DFT results

| crystal | space group | case | functional | volume per atom [Å³ per atom] | measured |
|---|---|---|---|---|---|
| Se4 Sn3 Sr1 | Cmmm, no. 65 | - | r2SCAN+rVV10 | 28.0 | - |
| Ba1 Rh3 Si2 | P6/mmm, no. 191 | - | r2SCAN | 17.4 | - |
| V4Mo3W | Fmmm | - | r2SCAN | 14.4 | - |
| Ag5 Al1 Pd3 | Imm2, no. 44 | +2.4% (010) biaxial strain | CHGNet 0.3.0 (machine-learned potential) | 17.0 | - |
| Mo1 Os1 Ta6 | I4/mmm, no. 139 | - | r2SCAN | 17.1 | - |
| Mn1 Pt5 Si1 | P4/mmm, no. 123 | - | r2SCAN | 15.2 | - |
| C₄H₇CuNO₅ | P2₁/c, no. 14 | - | r2SCAN+rVV10 | 9.0 | volume = 9.64 Å³/atom (223 K, diffraction) |
| Ba1 Fe2 Ir1 O8 | C2/m, no. 12 | - | r2SCAN+U | 13.0 | - |